DFT results

| Formula | Symmetry | System | measured | Theory | Result |
|---|---|---|---|---|---|
| GeIr₂Se₃ | P2₁ | element: Ge | - | a learned potential, harmonic, on a structure that the potential relaxed and DFT didn't | frequency of the softest zone-centre optic mode with a machine-learning interatomic potential (negative when imaginary) 112 1/cm; ω_max(Γ) (MLIP, no LO-TO splitting) 279 1/cm; lowest phonon frequency at cell-doubling wavevectors from a machine-learning potential (negative if imaginary) 72 1/cm; frequency of the most unstable phonon mode with a machine-learned interatomic potential (negative, or 0 if all modes are stable) 0 1/cm; maximum phonon frequency (machine-learning potential) 284 1/cm; average phonon frequency from a machine-learning interatomic potential 196 1/cm |
| Y₂SeS₂ | Fddd | - | - | a learned potential, harmonic, on a structure that the potential relaxed and DFT didn't | frequency of the softest zone-centre optic mode with a machine-learning interatomic potential (negative when imaginary) 48 1/cm; ω_max(Γ) (MLIP, no LO-TO splitting) 345 1/cm; lowest phonon frequency at cell-doubling wavevectors from a machine-learning potential (negative if imaginary) 32 1/cm; frequency of the most unstable phonon mode with a machine-learned interatomic potential (negative, or 0 if all modes are stable) 0 1/cm; maximum phonon frequency (machine-learning potential) 360 1/cm; average phonon frequency from a machine-learning interatomic potential 184 1/cm |
| Ti₃NiH | P4₂/mmc | element: H | - | a learned potential, harmonic, on a structure that the potential relaxed and DFT didn't | frequency of the softest zone-centre optic mode with a machine-learning interatomic potential (negative when imaginary) 95 1/cm; ω_max(Γ) (MLIP, no LO-TO splitting) 1651 1/cm; lowest phonon frequency at cell-doubling wavevectors from a machine-learning potential (negative if imaginary) 6 1/cm; frequency of the most unstable phonon mode with a machine-learned interatomic potential (negative, or 0 if all modes are stable) 0 1/cm; maximum phonon frequency (machine-learning potential) 1661 1/cm; average phonon frequency from a machine-learning interatomic potential 425 1/cm |
| MgNiIrH₆ | F4̄3m | element: H | - | PET-OMat, harmonic, on a structure that the potential relaxed and DFT didn't | frequency of the softest zone-centre optic mode with a machine-learning interatomic potential (negative when imaginary) -487 1/cm; ω_max(Γ) (MLIP, no LO-TO splitting) 2046 1/cm; lowest phonon frequency at cell-doubling wavevectors from a machine-learning potential (negative if imaginary) -508 1/cm; frequency of the most unstable phonon mode with a machine-learned interatomic potential (negative, or 0 if all modes are stable) -508 1/cm; maximum phonon frequency (machine-learning potential) 2046 1/cm |
| PbS | Pnma | - | PbS (Fm-3m): highest zone-centre phonon 65 cm⁻¹ (at 300 K) | a learned potential, harmonic, on a structure that the potential relaxed and DFT didn't | frequency of the softest zone-centre optic mode with a machine-learning interatomic potential (negative when imaginary) 23 1/cm; ω_max(Γ) (MLIP, no LO-TO splitting) 269 1/cm; lowest phonon frequency at cell-doubling wavevectors from a machine-learning potential (negative if imaginary) 16 1/cm; frequency of the most unstable phonon mode with a machine-learned interatomic potential (negative, or 0 if all modes are stable) 0 1/cm; maximum phonon frequency (machine-learning potential) 269 1/cm; average phonon frequency from a machine-learning interatomic potential 131 1/cm |
| ScOsSn | P6̄2m | element: Sn | - | a learned potential, harmonic, on a structure that the potential relaxed and DFT didn't | frequency of the softest zone-centre optic mode with a machine-learning interatomic potential (negative when imaginary) 79 1/cm; ω_max(Γ) (MLIP, no LO-TO splitting) 260 1/cm; lowest phonon frequency at cell-doubling wavevectors from a machine-learning potential (negative if imaginary) 45 1/cm; frequency of the most unstable phonon mode with a machine-learned interatomic potential (negative, or 0 if all modes are stable) 0 1/cm; maximum phonon frequency (machine-learning potential) 262 1/cm; average phonon frequency from a machine-learning interatomic potential 157 1/cm |
| BiIrWO6 | Pna21 | - | - | a learned potential, harmonic, on a structure that the potential relaxed and DFT didn't | frequency of the softest zone-centre optic mode with a machine-learning interatomic potential (negative when imaginary) 41 1/cm; ω_max(Γ) (MLIP, no LO-TO splitting) 907 1/cm; lowest phonon frequency at cell-doubling wavevectors from a machine-learning potential (negative if imaginary) 30 1/cm; frequency of the most unstable phonon mode with a machine-learned interatomic potential (negative, or 0 if all modes are stable) 0 1/cm; maximum phonon frequency (machine-learning potential) 907 1/cm; average phonon frequency from a machine-learning interatomic potential 362 1/cm |
| BaAu₂(CN)₄ | I4/mmm | - | - | PET-MAD, harmonic (on a structure that the potential relaxed and DFT didn't) | frequency of the softest zone-centre optic mode with a machine-learning interatomic potential (negative when imaginary) 43 1/cm; ω_max(Γ) (MLIP, no LO-TO splitting) 2095 1/cm; lowest phonon frequency at cell-doubling wavevectors from a machine-learning potential (negative if imaginary) -38 1/cm; frequency of the most unstable phonon mode with a machine-learned interatomic potential (negative, or 0 if all modes are stable) -38 1/cm; maximum phonon frequency (machine-learning potential) 2095 1/cm |